{"compound": "hexagonal CsIr2Al9", "space_group": "P6/mmm", "system": "pH: 7", "method": "a Pourbaix diagram (r²SCAN, with tabulated energies of ions and oxides)", "driving force to decompose in water at pH 7 and 0 V [eV per atom]": 3.19, "share of its atoms other than O and H that dissolve or leave as gas at pH 7 and 0 V [%]": 8}
{"compound": "Rb2WClI2Br3", "space_group": "Fmm2", "method": "DFT-PBEsol", "volume [Å³/atom]": 33.1}
{"compound": "amorphous Hf58Y33Si9 oxynitride with 22% N", "method": "r²SCAN+rVV10", "remark": "a learned potential made the glass", "electronic dielectric constant": 4.64, "static dielectric constant": 21.0}
{"compound": "InGaAs2", "space_group": "I-42d", "method": "DFT (r2SCAN)", "band gap at 300 K in r2SCAN+rVV10 [eV]": 0.41, "experimental value": "Ga0.5In0.5As (alloy, F-43m): band gap = 0.81 eV"}
{"compound": "Rb8Bi2Se", "space_group": "Immm", "method": "r²SCAN+rVV10 shifted to the HSE06 gap", "refractive index at long wavelengths": 2.55, "electronic permittivity": 6.51, "refractive index at 589 nm": 3.06, "birefringence at long wavelengths": 0.060, "birefringence at 589 nm": 0.312, "onset of direct absorption at 1 per μm [eV]": 0.81}
{"compound": "InAs0.9375P0.0625/In0.0625Ga0.9375Sb on GaSb(001)", "method": "HSE06+SOC", "electron barrier from the first layer into the second [eV]": 0.799, "hole barrier from the first layer into the second [eV]": -0.603, "theoretical first layer's gap [eV]": 0.303, "theoretical second layer's gap [eV]": 0.499}
{"compound": "tetragonal SrCaZn", "space_group": "P4/nmm", "method": "DFT (r2SCAN)", "formation energy [eV/atom]": -0.14}
{"compound": "Ti2Pt2SnSi", "space_group": "Pm", "system": "Ti vacancy, site 1b at 0.63 0.5 0.88, in the growth that favours it most", "method": "r²SCAN with HSE06 band edges", "formation energy with Fermi level at valence band top (charge +2) [eV]": 1.87, "formation energy with Fermi level at valence band top (charge +1) [eV]": 2.15, "formation energy with Fermi level at valence band top (charge 0) [eV]": 2.52, "formation energy with Fermi level at valence band top (charge -1) [eV]": 2.98, "formation energy with Fermi level at valence band top (charge -2) [eV]": 3.51, "formation energy with Fermi level at valence band top (charge -3) [eV]": 4.18}
{"compound": "PbTi3O7(100)/GaSb(110) heterojunction", "method": "r²SCAN+rVV10 with HSE06 band edges", "valence offset (film less substrate) [eV]": -2.26, "conduction offset (film less substrate) [eV]": 0.41}
{"compound": "monoclinic ScZr2Te4", "space_group": "C2/m", "method": "r²SCAN+rVV10", "unscreened plasma energy of free electrons [eV]": 2.35, "least unscreened plasma energy over polarisations [eV]": 1.48, "lowest plasmon [eV]": 17.16, "sunlight absorbed by an opaque piece [%]": 62, "daylight through a 10 nm film [%]": 45, "width of hyperbolic range [eV]": 0.00}
{"compound": "cubic Ba2CoTeO6", "space_group": "Fm-3m", "method": "r²SCAN+U", "mean Bader basin volume (Ba) [Å³]": 21.2, "mean Bader basin volume (Co) [Å³]": 9.2, "mean Bader basin volume (Te) [Å³]": 8.3, "mean Bader basin volume (O) [Å³]": 12.6}
{"compound": "monoclinic Co3Ni2Cu2", "space_group": "C2/m", "method": "MACE-MPA-0 (machine-learned potential)", "bulk modulus [GPa]": 182}
{"compound": "tetragonal Hf2MoIn", "space_group": "P4/mmm", "method": "r²SCAN+rVV10", "volume [Å³/atom]": 19.7}
{"compound": "Ba5SrO6", "space_group": "C2/m", "system": "N on O's site, site 4i at 0.26 0 0.75", "method": "r²SCAN with HSE06 band edges", "unpaired electrons (charge +1)": 0.00, "unpaired electrons (charge 0)": 1, "unpaired electrons (charge -1)": 0.00}
{"compound": "tetragonal SrPdAl3", "space_group": "I4mm", "method": "DFT (r2SCAN)", "quadrupole coupling size (Pd) [MHz]": 21.7, "highest NQR line (Pd) [MHz]": 6.51}
{"compound": "trigonal Ga4P2AsSb", "space_group": "P3m1", "method": "GFN1-xTB (tight binding)", "volume [Å³/atom]": 24.3}
{"compound": "tetragonal RhSbO4", "space_group": "I41md", "method": "DFT (r2SCAN)", "non-polar reference's energy above the crystal [meV/atom]": 459}
{"compound": "monoclinic La2B3C2", "space_group": "P2/m", "method": "DFT (r2SCAN)", "elastic constant (C44) [GPa]": 7.0, "elastic constant (C55) [GPa]": 15.1, "elastic constant (C66) [GPa]": 75.8, "elastic constant (C15) [GPa]": 0.2, "elastic constant (C25) [GPa]": -12.9, "elastic constant (C35) [GPa]": 54.6}
{"compound": "InGaP2(100) [zincblende (110)] on Rb2Se(111), coincidence cell 3", "method": "r²SCAN+rVV10", "work of separation [J/m²]": 0.304, "shortest distance across [Å]": 2.66, "interface dipole [eV]": 2.10}
{"compound": "rhombohedral In4Se3S", "space_group": "R3m", "method": "r²SCAN+D3(BJ)", "hole mass (harmonic mean over directions) [m_e]": 0.260}
{"compound": "LaBiRu2O6", "space_group": "R3", "system": "Pb substituting for Bi, 1 in 4", "method": "DFT (r2SCAN)", "lattice constant a [Å]": 5.694, "lattice constant c [Å]": 13.21, "mean distance from the doped site to its 6 nearest neighbours [Å]": 2.579, "change in volume per atom [%]": 0.203}
{"compound": "orthorhombic Sr2CaP2", "space_group": "Cmc21", "system": "holes", "method": "HSE06+SOC", "Seebeck coefficient at 300 K (doping 1e+18 per cm³) [μV/K]": 522, "Seebeck coefficient at 300 K (doping 1e+19 per cm³) [μV/K]": 327, "Seebeck coefficient at 300 K (doping 1e+20 per cm³) [μV/K]": 154, "Seebeck coefficient at 300 K (doping 1e+21 per cm³) [μV/K]": 43}
{"compound": "α-cristobalite SiO2", "method": "DFT (r2SCAN)", "refractive indices for light polarised (across c)": 1.484, "refractive indices for light polarised (along c)": 1.481, "experimental value": "refractive index = 1.487 (low-temperature cristobalite (tetragonal), at 589 nm, in the basal plane), refractive index = 1.484 (powder, at 589 nm, along c, grain immersion in white light)"}
{"compound": "hexagonal Mg2WB6", "space_group": "P6/mmm", "method": "DFT (r2SCAN)", "elastic constant (C11) [GPa]": 550, "elastic constant (C12) [GPa]": 81.1, "elastic constant (C13) [GPa]": 70.2, "elastic constant (C33) [GPa]": 410, "elastic constant (C44) [GPa]": 168}